We ran HSE06+SOC on electrons in Ca4Mg4Fe3H22 [P-43m] and found that its thermoelectric power (TEP) at 300 K with doping of 1e+18 per cubic centimetre is -540 μV/K, its thermoelectric power (TEP) at 300 K with doping of 1e+19 per cubic centimetre is -347 μV/K, its thermoelectric power (TEP) at 300 K with doping of 1e+20 per cubic centimetre is -186 μV/K and its thermoelectric power (TEP) at 300 K with doping of 1e+21 per cubic centimetre is -73 μV/K. When Al₄Co₃Zn [P4/mmm] is calculated with r2SCAN, the density of states at the Fermi level is 0.22 per eV per atom. We ran r2SCAN+rVV10 on C2/m In₂Si₂O₇(010) deposited on P6₃mc CdSe(10-10) and found that its work of separation (WoS) is 1.16 J m-2, its minimum interfacial distance is 2.17 angstrom and its interface dipole (ID) is -0.52 eV. When a configurationally random alloy of AlP₀.₂₄₆As₀.₇₅₄ [F-43m] is calculated with r2SCAN, the energy of mixing is 3.8 meV per atom, the regular-solution interaction parameter is 0.041 eV per shared site, the calculated density is 3.39 g/cc and the (V − V_Vegard)/V_Vegard is -0.1 %. We ran r2SCAN+rVV10 with HSE06 band edges on a sulfur-on-indium antisite (SIn) in InS₃Sc [Cmc2₁] and found that its N_unpaired (q = +1) is 0.00, its N_unpaired (q = 0) is 1 and its N_unpaired (q = -1) is 0.00. We ran r2SCAN on NbTa₃ [Fm-3m] and found that its shear modulus is 58 GPa and its elastic modulus is 158 GPa. We ran PBEsol on Ni5Si [Pmmn] (spins ferromagnetic) (remark: doubtful) and found that its net spin moment is 0.04 μB per atom. We ran r2SCAN on O₂Te [P-1] and found that its shear modulus is 15.8 GPa, its elastic modulus is 40.0 GPa, its Poisson ratio is 0.26, its calculated density is 5.60 g/cc, its bulk modulus B is 25.2 GPa and its universal anisotropy index A^U is 6.6. Experimentally, O2Te (P41212) has a Young's modulus of 45 GPa. Experimentally, O2Te (paratellurite, P41212) has a shear modulus of 19 GPa (298 K, isotropic average), a density of 6 g/cm³ (293 K) and a bulk modulus of 45 GPa (298 K, adiabatic). Experimentally, O2Te (tetragonal, P41212) has a Poisson's ratio of 0.303 (293 K, Hill average from single-crystal constants, ultrasonic pulse). When CuPtSi₂Y [P4/nmm] is calculated with r2SCAN, the optical absorption per unit volume of a small spherical particle in water between 400 and 700 nm is 19 μm²/μm³ and the optical absorption per unit volume of a small spherical particle in water between 700 and 1350 nm is 8.2 μm²/μm³. We ran r2SCAN on orthorhombic LaO₃Yb [Pnma] (at 300 kelvin) and found that its single-grain lattice thermal conductivity κ_l (a axis, 100 nm grain) is 2.1 W m⁻¹ K⁻¹, its lattice thermal conductivity κ_L of an individual 100 nm crystallite along the b axis is 1.9 W m⁻¹ K⁻¹ and its c-axis κ_ph within one 100 nm crystallite is 2.0 W m⁻¹ K⁻¹. We ran r2SCAN on Rh₄Sc₅Sn [P4/mmm] and found that its shear modulus is 51.9 GPa, its elastic modulus is 136 GPa, its Poisson ratio is 0.31, its calculated density is 7.02 g/cc, its bulk modulus B is 120 GPa and its universal anisotropy index A^U is 0.47. When NbTaS3Te [P3m1] is calculated with optB88-vdW, the density of states within about 0.2 eV of the Fermi energy is 0.986 states/eV per atom. We ran r2SCAN+rVV10 on the (010) surface plane of CCrN₂Ti₂ [Immm] (thickness t = 8.3 Å) (remark: doubtful: it includes the strain energy of another functional's geometry) and found that its E_surf is 1.86 J m-2. When Ca₄Ir₂Zn₃ [C2/m] is calculated with r2SCAN, the real part of the dielectric function at 633 nm is -3.2 and the imaginary dielectric function ε_2(633 nm) is 12. When As₂CeMgNi₂ [P-3m1] is calculated with r2SCAN, the magnesium electric field gradient (V_zz) is 0.50 ×10²¹ V/m², the magnesium electric field gradient (EFG) asymmetry parameter is 0.00, the magnitude of e²qQ/h at the Mg site is 2.39 MHz, the maximum magnesium nuclear quadrupole resonance (NQR) frequency is 0.716 MHz, the nickel electric field gradient (V_zz) is 3.37 ×10²¹ V/m² and the nickel electric field gradient (EFG) asymmetry parameter is 0.01. We ran PBEsol on BrCsH₃K₃ [Pmmm] and found that its direction-averaged optical dielectric constant is 2.874 and its direction-averaged n(0) is 1.695. When CoIr₂Nb [Cmcm] is calculated with PBEsol+DMFT, the long-time d-shell moment in the paramagnet (maximum over sites) is 0.179 μ_B, the largest equal-time local magnetic moment of any d shell is 1.706 μ_B and the mass enhancement m*/m is 1.190. When AsGaSr₂Te₅ [Cmc2₁] is calculated with r2SCAN+rVV10, the magnitude of e²qQ/h at the As site is 46.0 MHz and the maximum arsenic nuclear quadrupole resonance (NQR) frequency is 23.4 MHz. When WC-type NV is calculated with r2SCAN, the cell volume per atom is 8.5 Å^3/atom. Measurements on NV (Fm-3m) find a volume of 8.77 Å³/atom (diffraction). When BrCl₅MnRb₂ [I4mm] is calculated with r2SCAN+U+rVV10, the energy above hull (E_hull) is 21 meV per atom and the calculated density is 3.34 g/cc. When ScV3O9 [P21] is calculated with r2SCAN+rVV10, the heat of formation is -2.78 eV atom⁻¹. When the (100) surface plane of cubic O₃SrZr (top layer ZrO₂, then SrO, from the bulk band edges) is calculated with r2SCAN, the surface IP is 4.96 eV. We ran DD-r2SCANH on CdGaN₃Si [Cc] and found that its onset energy of strong light absorption (abs. coeff. 10/μm) is 4.718 eV, its optical reflectivity at a wavelength of 589 nm is 13.94 %, its index of refraction at 589 nm is 2.192, its k (589 nm) is 0.000, its index of refraction at 193 nm is 2.606 and its k (193 nm) is 0.575. When Cu₂NaP₂Y [P-3m1] is calculated with r2SCAN, the average Na Bader charge is 0.84 e, the average Y Bader charge is 1.82 e, the average Cu Bader charge is -0.04 e and the average P Bader charge is -1.29 e. When BaSb₂Te₄ [Fdd2] is calculated with r2SCAN+rVV10, the conduction-band density-of-states effective mass is 1.9 mₑ, the N_C (300 K) is 6.7e+19 cm^-3, the spacing of the two lowest CBs is 0.11 eV, the valence-band hole effective mass is 1.1 mₑ, the density of states effective mass of holes is 1.9 mₑ and the valence-band effective DOS at 300 K is 6.4e+19 cm^-3. We ran r2SCAN+rVV10 on P4/mmm CoPt(100) on C2/c Bi2Se3O10(100) and found that its minimum interfacial distance is 1.83 angstrom and its interface dipole (ID) is -2.28 eV. We ran PBEsol on Hf₂N₂TiV [Pm] and found that its longitudinal wave velocity of the polycrystalline aggregate is 5.971 km/s, its isotropic aggregate V_S is 3.369 km/s and its θ_D from the mean sound velocity is 474.1 K. We ran r2SCAN+rVV10 on Na₂S₆Sb₂U [C2/m] and found that its electron effective mass m* is 23.00 mₑ. We ran r2SCAN on Ag₂Ca₅Si₂ [Cmce] and found that its bare plasma frequency ω_pl is 1.85 eV, its square root of the mean-square Fermi velocity is 2.50 ×10⁵ m/s, its resistivity–mean free path product (ρλ) is 39.8 ×10⁻¹⁶ Ω m², its minimum plasma frequency is 1.75 eV, its maximum plasma energy ħω_p is 1.91 eV and its ρλ along the most favorable axis is 37.2 ×10⁻¹⁶ Ω m². We ran r2SCAN on Rb2WMoN4 [I-4] and found that its site-resolved magnetic moment (W) is 0.06 μ_B and its site-resolved magnetic moment (Mo) is 0.16 μ_B. We ran r2SCAN+rVV10 on In₇Te₁₀ [R32] and found that its vib. free energy (50 K) is 17 meV per atom, its vib. free energy (100 K) is 9 meV per atom, its vib. free energy (200 K) is -23 meV per atom, its vib. free energy (298 K) is -67 meV per atom, its vib. free energy (600 K) is -244 meV per atom and its vib. free energy (1000 K) is -540 meV per atom. We ran r2SCAN+rVV10 shifted to the HSE06 gap on Rb₂Te₄TmY [P2/m] and found that its static index of refraction (electronic only) is 2.46, its high-frequency relative permittivity is 6.05, its index of refraction at 589 nm is 2.73, its long-wavelength birefringence is 0.141, its optical birefringence at 589 nm is 0.252 and its photon energy hν at the 1 per micron onset of direct absorption is 2.94 eV.